DFT results

formula	space group	case	observed	functional	remark	result
IrCaO3	No. 62	-	IrCaO3 (Cmcm): saturation moment per atom = 0.008 μB (polycrystal, 5 K, SQUID magnetometry)	r2SCAN+rVV10	-	largest local moment 0.46 Bohr magnetons; saturation magnetization 0.20 T; Fermi-level spin polarization magnitude 80 %; E(lowest non-FM order) − E(FM) 6 meV per magnetic atom
Bi3Te2Se	No. 156	-	-	GFN1-xTB (tight binding)	-	elastic tensor component C44 39.85 GPa; ν_H 0.359
CrVO4H	No. 6	-	-	r2SCAN+U+rVV10	-	largest local moment 2.40 Bohr magnetons; E(lowest non-FM order) − E(FM) 23.4 meV per magnetic atom
BaZn2Sb2	P-3m1	-	-	r²SCAN	-	calculated energy band gap 0.00 eV
WMoGe	R3m	-	-	PW91	-	average volume per atom 16.2 Å³/atom
Sn4Rh	No. 125	-	-	r²SCAN	-	average volume per atom 23.2 Å³/atom
NiRuZrSi2	No. 119	-	-	AM05	-	average DOS within approximately ±0.2 eV of the Fermi level 0.473 states/eV per atom
cubic BP	-	-2.4% [111] uniaxial strain	unstrained BP (sphalerite, F-43m): hole mobility = 70 cm²/(V s) (300 K, low-temperature form); unstrained BP (zincblende, F-43m): electron mobility = 120 cm²/(V s)	PBEsol on HSE06 bands with spin–orbit coupling	-	one-third of the trace of the electron mobility tensor at 300 K 733.4 cm2/V·s; electron mobility along the stress direction at 300 K 497.8 cm2/V·s; average electron mobility perpendicular to the stress at 300 K 851.2 cm2/V·s; μ_h (300 K, directional average) 3628 cm2/V·s; hole mobility along the stress direction at 300 K 7242 cm2/V·s; mean hole mobility transverse to the applied stress at 300 K 1821 cm2/V·s
Mo6BaSe2S6	No. 148	-	-	PBE	-	ρ_calc 5.71 g/cm3; energy relative to competing phases 38 meV per atom; cohesive energy per atom 5.07 eV atom⁻¹; density of states at the Fermi level 0.82 per eV per atom
Zr2LiSi2	No. 127	-	-	PBE	-	bulk modulus K 108 GPa
ordered Ge0.5Si0.5O2	No. 82	-	-	HSE06	-	calculated minimum vertical gap between the valence and conduction bands 6.81 eV; ρ_calc 2.89 g/cm3; energy relative to competing phases 15 meV per atom
V2O5	P1	-	V2O5 (Pmmn): cohesive energy = 5.68 eV per atom (atomization enthalpy at 298 K, from measured heats, thermochemical cycle); V2O5 (orthorhombic, Pmmn): density = 3.35 g/cm³	r²SCAN	-	ρ_calc 3.36 g/cm3; energy relative to competing phases 40 meV per atom; cohesive energy per atom 5.80 eV atom⁻¹
Au2AgKSe2	No. 12	-	-	HSE06	-	average volume per atom 30.8 Å³/atom
WTaS4	No. 8	neutral Ta interstitial (Ta_i), 36-atom cell, μ_i = μ_i(pure element)	-	optB88-vdW	doubtful: it includes the strain energy of another functional's geometry	E_f -1.23 eV
Sn2AuCo	No. 164	-	-	r2SCAN+rVV10	-	average volume per atom 19.0 Å³/atom
V4ScN5	No. 123	neutral vacant vanadium site (Va_V), 30-atom cell, μ_i = μ_i(pure element)	-	PET-OMat-S (machine-learned potential)	-	E_f 3.25 eV